DFT results

r2SCAN, harmonic run on TiGe (Pnma) finished: r2SCAN ratio of the top to the bottom of the first phonon gap (1 if gapless) = 1, r2SCAN zero-point vibrational energy = 39.1 meV atom⁻¹, vib. entropy (298 K, r2SCAN) = 54.8 J/(mol K)
PBEsol+DMFT run on HfVRuNi (P4mm) finished: γ = 11.356 mJ/(mol K²)
r2SCAN, harmonic, at constant volume run on Ba4In6O13 (Iba2) finished: isochoric heat capacity at 298 K from r2SCAN harmonic lattice dynamics = 485 J/(mol K)
r2SCAN meta-GGA run on Sc4Ru3Pt (R-3m) finished: energy above hull (E_hull) = 0.0 meV atom⁻¹, cohesive energy per atom = 5.91 eV per atom, DOS at the Fermi level = 0.47 per eV per atom, bare Sommerfeld coefficient = 8.88 mJ/(mol K²), ρ = 8.53 g/cc, SOC-corrected formation energy = -0.822 eV per atom
r2SCAN meta-GGA run on Ca3Ga4Si2 (C2/m) finished: energy above hull (E_hull) = 0.0 meV atom⁻¹, cohesive energy per atom = 3.56 eV per atom, DOS at the Fermi level = 0.26 per eV per atom, bare Sommerfeld coefficient = 5.49 mJ/(mol K²), ρ = 3.83 g/cc
PBEsol+DMFT run on Ba2TiTaO6 (Fm-3m), at 4.5 GPa finished: γ = 10.18 mJ/(mol K²)
r2SCAN meta-GGA run on YbPdP (I41md) finished: energy above hull (E_hull) = 20 meV atom⁻¹, cohesive energy per atom = 4.39 eV per atom, DOS at the Fermi level = 1.14 per eV per atom, bare Sommerfeld coefficient = 8.10 mJ/(mol K²), ρ = 9.00 g/cc, SOC-corrected formation energy = -1.236 eV per atom
r2SCAN meta-GGA run on pyrite-type RuS2 (Pa-3), at 6 GPa finished: wavenumber of the lowest-lying optical phonon at the Brillouin zone centre (negative if imaginary) = 183.5 cm-1, orientation-averaged linear thermal expansion coefficient αL(300 K) = 5.420 ppm/K, thermodynamic Grüneisen parameter γth at 300 K = 1.473, heat capacity at constant pressure (300 K) = 61.41 J/(mol K), entropy at 298.15 K = 53.97 J/(mol K); vs experimental value: RuS2 (Pa-3) at ambient pressure: heat capacity = 60.81 J/(mol K) (powder, 298.15 K, adiabatic calorimetry), standard entropy = 56.04 J/(mol K) (powder, 298.15 K, adiabatic calorimetry)
r2SCAN+U+rVV10 run on NaTlMn2I8 (P-3) finished: energy above hull (E_hull) = 173 meV atom⁻¹, DOS at the Fermi level = 0.44 per eV per atom, bare Sommerfeld coefficient = 12.5 mJ/(mol K²), ρ = 4.76 g/cc, SOC-corrected formation energy = -0.609 eV per atom
r2SCAN meta-GGA run on Ca3Zn (Pnma) finished: energy above hull (E_hull) = 5 meV atom⁻¹, DOS at the Fermi level = 0.93 per eV per atom, bare Sommerfeld coefficient = 8.80 mJ/(mol K²), ρ = 2.24 g/cc; vs experimental value: Ca3Zn (Re3B type, Cmcm): density = 2.2 g/cm³ (X-ray density, X-ray diffraction)
PBEsol+DMFT run on VPt3 (Pm-3m) finished: γ = 40.28 mJ/(mol K²)
r2SCAN meta-GGA run on Li4U3TiS8 (R-3m) finished: energy above hull (E_hull) = 51 meV atom⁻¹, cohesive energy per atom = 4.88 eV per atom, DOS at the Fermi level = 0.41 per eV per atom, bare Sommerfeld coefficient = 15.4 mJ/(mol K²), ρ = 5.42 g/cc, SOC-corrected formation energy = -1.688 eV per atom
r2SCAN meta-GGA run on Sc2MgIr4Al (P4/mmm) finished: energy above hull (E_hull) = 23 meV atom⁻¹, cohesive energy per atom = 6.17 eV per atom, DOS at the Fermi level = 0.33 per eV per atom, bare Sommerfeld coefficient = 6.16 mJ/(mol K²), ρ = 12.36 g/cc, SOC-corrected formation energy = -0.910 eV per atom
r2SCAN meta-GGA run on FeCu2Zn8 (C2/m) finished: energy above hull (E_hull) = 38 meV atom⁻¹, cohesive energy per atom = 2.24 eV per atom, DOS at the Fermi level = 0.25 per eV per atom, bare Sommerfeld coefficient = 6.4 mJ/(mol K²), ρ = 8.15 g/cc
r2SCAN meta-GGA run on Ti20Si12C (P2/m) finished: energy above hull (E_hull) = 1 meV atom⁻¹, cohesive energy per atom = 5.60 eV per atom, DOS at the Fermi level = 0.54 per eV per atom, bare Sommerfeld coefficient = 41.6 mJ/(mol K²), ρ = 4.42 g/cc
PBEsol+DMFT run on Ti6CoS2 (P-62m), +5.4% shear strain between [0001] and [1-100] finished: γ = 17.532 mJ/(mol K²)
PBEsol+DMFT run on NbAu3 (P63/mmc) finished: γ = 12.080 mJ/(mol K²)
r2SCAN meta-GGA run on MgCrO4 (C2/m) finished: vibrational entropy S_vib at T = 50 K = 7.8 J/(mol K), vibrational entropy S_vib at T = 100 K = 27.6 J/(mol K), vibrational entropy S_vib at T = 200 K = 72.0 J/(mol K), vibrational entropy S_vib at T = 298 K = 109.8 J/(mol K), vibrational entropy S_vib at T = 600 K = 194.4 J/(mol K), vibrational entropy S_vib at T = 1000 K = 265.8 J/(mol K)
r2SCAN meta-GGA run on MgZr5Ni6 (Immm) finished: energy above hull (E_hull) = 86 meV atom⁻¹, cohesive energy per atom = 5.17 eV per atom, DOS at the Fermi level = 0.80 per eV per atom, bare Sommerfeld coefficient = 22.6 mJ/(mol K²), ρ = 7.12 g/cc
r2SCAN meta-GGA run on CuAu14Sb (Amm2) finished: energy above hull (E_hull) = 51 meV atom⁻¹, cohesive energy per atom = 3.36 eV per atom, DOS at the Fermi level = 0.33 per eV per atom, bare Sommerfeld coefficient = 12.3 mJ/(mol K²), ρ = 17.32 g/cc, SOC-corrected formation energy = 0.039 eV per atom
r2SCAN+U run on Ba2NiIrO6 (Fm-3m) finished: vibrational entropy S_vib at T = 50 K = 17 J/(mol K), vibrational entropy S_vib at T = 100 K = 64 J/(mol K), vibrational entropy S_vib at T = 200 K = 158 J/(mol K), vibrational entropy S_vib at T = 298 K = 234 J/(mol K), vibrational entropy S_vib at T = 600 K = 389 J/(mol K), vibrational entropy S_vib at T = 1000 K = 512 J/(mol K)
r2SCAN meta-GGA run on Sr2Ag3Au (Fmmm) finished: energy above hull (E_hull) = 15 meV atom⁻¹, cohesive energy per atom = 3.02 eV per atom, DOS at the Fermi level = 0.34 per eV per atom, bare Sommerfeld coefficient = 4.80 mJ/(mol K²), ρ = 7.33 g/cc, SOC-corrected formation energy = -0.414 eV per atom
r2SCAN meta-GGA run on Mg3In4Ga2 (C2/c) finished: energy above hull (E_hull) = 75 meV atom⁻¹, cohesive energy per atom = 2.32 eV per atom, DOS at the Fermi level = 0.38 per eV per atom, bare Sommerfeld coefficient = 8.10 mJ/(mol K²), ρ = 5.51 g/cc
r2SCAN meta-GGA run on Hf6Pd7Al16 (Fm-3m) finished: equilibrium volume at 300 K = 16.26 A^3/atom, crystal density (300 K) = 7.91 g/cc, static bulk modulus = 143 GPa, B(0 K) = 140 GPa, B(300 K) = 137 GPa, isobaric heat capacity at 300 K = 670 J/(mol K)